Calculated properties

## tetragonal Zr₃PdCu₂ (space group No. 123)
r2SCAN meta-GGA results
computed band gap: 0.0 eV

## tetragonal Cs₄OsO₄ (space group No. 87)
r2SCAN meta-GGA results
principal component of the electric field gradient at the cesium site: 11.1 ×10²¹ V/m²
quadrupole asymmetry parameter for cesium: 0.31
abs(CQ) for Cs: 0.917 MHz
highest zero-field quadrupole resonance frequency of the Cs nuclei: 0.195 MHz
quadrupole asymmetry parameter for oxygen: 0.97

## amorphous Sb42Ge22Se36
r2SCAN+rVV10 results
remark: a learned potential made the glass
mass per unit volume: 5.403 g cm⁻³
Young modulus: 29.943 GPa
mean number of nearest neighbours: 2.950
mean bond length ⟨d⟩: 2.653 Å
energy of formation: -0.042 eV atom⁻¹

## monoclinic Ca₂PCl (space group No. 15)
r2SCAN+rVV10 results
formation energy from the elements: -2.0 eV atom⁻¹

## monoclinic Mg₄MnCd₃S₄Te₄ (space group No. 8)
AM05 results
maximum local spin moment: 4.428 μ_B

## Bi₀.₅Sc₀.₅FeO₃ (space group No. 161), random mixed crystal
r2SCAN+U results
mean abs. μ_spin in Fe spheres: 3.89 μ_B

## NbFe2Ni (space group P4/mmm), at 2.5 GPa
PBEsol+SOC results
density of states within about 0.2 eV of the Fermi energy: 0.761 states/eV per atom
maximum local spin moment: 1.569 μ_B
largest magnitude of the atomic orbital moment μL: 0.049 μ_B

## monoclinic KCoMoCl₆ (space group No. 5)
HSE06 hybrid DFT results
computed band gap: 3.3 eV

## orthorhombic Cu₂CdSiTe₂S₂ (space group No. 42), positive charge carriers (holes)
HSE06 + spin-orbit coupling results
maximum S²σ/τ at 300 K: 19 ×10¹⁰ W/(m K² s)
maximum S²σ/τ at 600 K: 43 ×10¹⁰ W/(m K² s)
maximum S²σ/τ at 900 K: 61 ×10¹⁰ W/(m K² s)

## tetragonal Na₂Bi₂ZrTi₃O₁₂ (space group No. 75)
r2SCAN meta-GGA results
formation energy from the elements: -2.6 eV atom⁻¹

## cubic AcVO₃ (space group No. 221)
r2SCAN meta-GGA results
elastic shear modulus: 104 GPa
Young modulus: 264 GPa

## hexagonal yttrium indium oxide (space group No. 185)
HSE06 hybrid DFT results
volume per atom: 14 A^3/atom
measured: volume = 13.86 Å³/atom (diffraction)

## monoclinic cerium orthovanadate (space group No. 14)
r2SCAN meta-GGA results
crystal density: 5.91 g cm⁻³
energy above the convex hull of competing phases: 109 meV/atom
atomization energy per atom: 6.48 eV atom⁻¹
measured: CeVO4 (kusuite, tetragonal, I41/amd): density = 4.76 g/cm³

## monoclinic C₆H₄ClN₃O₄ (space group No. 4)
r2SCAN+rVV10 results
number of electrons in occupied 2p states per C atom: 2.5
normalized first moment of the occupied C 2p projected density of states about the VBM: -5.22 eV
number of electrons in occupied 1s states per H atom: 0.5
normalized first moment of the occupied H 1s projected density of states about the VBM: -6.70 eV
number of electrons in occupied 2p states per O atom: 4.4
normalized first moment of the occupied O 2p projected density of states about the VBM: -3.57 eV

## tetragonal AuCuSc₂Te₄ (space group No. 121), lattice parameters set to AuCuIn₂Te₄ values
HSE06 hybrid DFT results
computed direct band gap: 1.576 eV

## rhombohedral NaLi₂PuBr₆ (space group No. 146)
r2SCAN+rVV10 results
magnitude of the Pu spin magnetic moment with spin-orbit coupling: 4.63 μ_B
net spin moment with SOC: 4.86 μB per formula unit

## monoclinic Cs₃ScNp₂S₆ (space group No. 12)
HSE06 hybrid DFT results
computed band gap: 1.4 eV

## hexagonal Zr₆FeAl₂ (space group No. 189)
r2SCAN meta-GGA results
incompressibility: 102 GPa

## trigonal GaAl₂As₃ (space group No. 157)
PET-MAD-S 1.6 (machine-learned potential) results
volume per atom: 23 A^3/atom

## TmRh3C (space group Pm-3m), neutral C vacancy, C-rich
r2SCAN meta-GGA results
unrelaxed E_form: -0.45 eV
change in the non-4f part of the net moment: 0.0 μ_B

## MnPd4Pt (space group Cmmm)
r2SCAN meta-GGA results
mean Bader basin volume V_Bader of Mn: 10.2 Å^3
mean Bader basin volume V_Bader of Pd: 15.3 Å^3
mean Bader basin volume V_Bader of Pt: 18.0 Å^3

## Cmc21 Ca3Ti2O7(110) on P-1 HfZrO4(001) [baddeleyite (001)]
r2SCAN+rVV10 with HSE06 band edges results
valence band offset (film relative to the substrate): -0.21 eV
conduction band offset (film relative to the substrate): -1.54 eV

## CsCaP3O9 (space group Pnma), at 300 K
r2SCAN meta-GGA results
median heat-carrier speed: 2.1 km s⁻¹

## orthorhombic YHf₂Sn (space group No. 63)
r2SCAN meta-GGA results
elastic shear modulus: 52.6 GPa
Young modulus: 131 GPa
transverse contraction ratio: 0.24
crystal density: 9.30 g cm⁻³
B: 85.0 GPa
universal anisotropy index (5G_V/GR + KV/KR − 6): 0.79